compound	symmetry	method	result	measured
RbNbSBr<sub>4</sub>	P4/n	hybrid DFT (HSE06)	theoretical least direct gap 2.81 eV; theoretical band gap with spin-orbit coupling 2.68 eV	-
Tl<sub>3</sub>YPu<sub>2</sub>Te<sub>6</sub>	C2/m	hybrid DFT (HSE06)	theoretical least direct gap 1.27 eV	-
LiCu<sub>2</sub>BP<sub>2</sub>O<sub>8</sub>(OH)<sub>2</sub>	P2<sub>1</sub>2<sub>1</sub>2<sub>1</sub>	hybrid DFT (HSE06)	theoretical least direct gap 4.15 eV	-
TlSbP<sub>2</sub>S<sub>6</sub>	P2<sub>1</sub>	hybrid DFT (HSE06)	theoretical least direct gap 2.68 eV; theoretical band gap with spin-orbit coupling 2.55 eV; theoretical least direct gap with spin-orbit coupling 2.61 eV	band gap 2.34 eV (powder, diffuse reflectance)
CdPdCl<sub>4</sub>	P2<sub>1</sub>/c	r2SCAN+rVV10	theoretical least direct gap 1.39 eV	-
Mn<sub>2</sub>Ti<sub>3</sub>O<sub>8</sub>	P4<sub>3</sub>32	hybrid DFT (HSE06)	theoretical least direct gap 3.91 eV; density 4.08 g/cm³; energy above competing phases 8 meV/atom	-
La<sub>3</sub>Cd<sub>2</sub>Sb<sub>3</sub>O<sub>14</sub>	R-3m	hybrid DFT (HSE06)	theoretical least direct gap 3.70 eV; theoretical band gap with spin-orbit coupling 3.69 eV; theoretical least direct gap with spin-orbit coupling 3.69 eV	-
apatite-type Sr<sub>5</sub>(PO<sub>4</sub>)<sub>3</sub>Br	-	hybrid DFT (HSE06)	theoretical least direct gap 6.71 eV; theoretical band gap with spin-orbit coupling 6.69 eV	-
C<sub>16</sub>H<sub>13</sub>N<sub>3</sub>O<sub>4</sub>S<sub>2</sub>	P-1	r2SCAN+rVV10	theoretical least direct gap 2.90 eV	-
Ta2S3	P6322	DFT (r2SCAN)	theoretical least direct gap 0.63 eV; theoretical band gap with spin-orbit coupling 0.06 eV	-
(ClF<sub>4</sub>)(BF<sub>4</sub>)	Amm2	hybrid DFT (HSE06)	theoretical least direct gap 4.35 eV	-
WSeS	Pnnm	hybrid DFT (HSE06)	theoretical least direct gap 1.89 eV; theoretical band gap with spin-orbit coupling 1.43 eV	WSeS (P3m1): optical gap 1.89 eV (film, 1 layer, 4 K, reflectance contrast and photoluminescence); WSeS (alloy, P63/mmc): optical gap 1.77 eV (1 layer, micro-photoluminescence peak)